When monoclinic Mg8Sn2Bi in C2/m, monoclinic is calculated with r²SCAN, the shear modulus is 17.7 GPa, the Young's modulus is 45.8 GPa, the Poisson ratio is 0.29, the density is 4.08 g/cm³, the hydrostatic bulk modulus is 36.5 GPa and the universal anisotropy index is 0.48.
We ran r²SCAN on Gd2Y2O4TeF2 in I4/mmm and found that its shear modulus is 51 GPa and its Young's modulus is 131 GPa.
We ran r²SCAN on Mo2AlC MAX phase in P63/mmc, hexagonal and found that its shear modulus is 129 GPa and its Young's modulus is 322 GPa.
When tetragonal Sr2Pd4InSi3 in P-4m2, tetragonal is calculated with r²SCAN, the shear modulus is 33.1 GPa, the Young's modulus is 89.3 GPa, the Poisson ratio is 0.35, the density is 6.79 g/cm³, the hydrostatic bulk modulus is 98.6 GPa and the universal anisotropy index is 0.56.
When tetragonal Y2Sc2Tl2O in I4/mmm, tetragonal is calculated with r2SCAN+rVV10, the shear modulus is 57 GPa and the Young's modulus is 141 GPa.
We ran r²SCAN on FeGaGe in Fddd and found that its shear modulus is 57 GPa and its Young's modulus is 139 GPa.
We ran r2SCAN+rVV10 on orthorhombic La3SnO in Imm2, orthorhombic and found that its shear modulus is 24.0 GPa, its Young's modulus is 63.0 GPa, its Poisson ratio is 0.31, its density is 6.57 g/cm³, its hydrostatic bulk modulus is 53.8 GPa and its universal anisotropy index is 1.2.
When tetragonal NbAuAl2 in P4/mmm, tetragonal is calculated with r²SCAN, the shear modulus is 75.7 GPa, the Young's modulus is 195 GPa, the Poisson ratio is 0.29, the density is 8.87 g/cm³, the hydrostatic bulk modulus is 155 GPa and the universal anisotropy index is 0.24.
We ran r²SCAN on tetragonal La2ReO5 in I4/m, tetragonal and found that its shear modulus is 60.9 GPa, its Young's modulus is 160 GPa, its Poisson ratio is 0.32, its density is 7.49 g/cm³, its hydrostatic bulk modulus is 145 GPa and its universal anisotropy index is 0.28.
When orthorhombic DyPtAl in Pnma, orthorhombic is calculated with r²SCAN, the shear modulus is 39.9 GPa, the Young's modulus is 108 GPa, the Poisson ratio is 0.35, the density is 10.9 g/cm³, the hydrostatic bulk modulus is 124 GPa and the universal anisotropy index is 0.79.
When Hf3Cu4Ge2 in P-62m is calculated with r²SCAN, the shear modulus is 81.7 GPa, the Young's modulus is 208 GPa, the Poisson ratio is 0.28, the density is 11.2 g/cm³, the hydrostatic bulk modulus is 154 GPa and the universal anisotropy index is 0.36.
When C14H9LaN2O10 in P-1 is calculated with r2SCAN+rVV10, the shear modulus is 15.0 GPa, the Young's modulus is 38.9 GPa, the Poisson ratio is 0.29, the density is 2.40 g/cm³, the hydrostatic bulk modulus is 19.4 GPa and the universal anisotropy index is 8.6.
When orthorhombic CaIrSb in Pnma, orthorhombic is calculated with r²SCAN, the shear modulus is 43 GPa and the Young's modulus is 112 GPa.
We ran r²SCAN on monoclinic SrInAl in C2/m, monoclinic and found that its shear modulus is 30 GPa and its Young's modulus is 73 GPa.
We ran r2SCAN+U on delafossite CuFeO2 and found that its shear modulus is 52.6 GPa, its Young's modulus is 142 GPa, its Poisson ratio is 0.35, its density is 5.50 g/cm³, its hydrostatic bulk modulus is 149 GPa and its universal anisotropy index is 2.6. Experiment gives it a density of 5.41 g/cm³ (delafossite) and a bulk modulus of 148 GPa (powder, high-pressure X-ray diffraction).
We ran r²SCAN on orthorhombic MgB4O7 in Cmcm, orthorhombic and found that its shear modulus is 138 GPa, its Young's modulus is 342 GPa, its Poisson ratio is 0.24, its density is 3.29 g/cm³, its hydrostatic bulk modulus is 220 GPa and its universal anisotropy index is 0.16.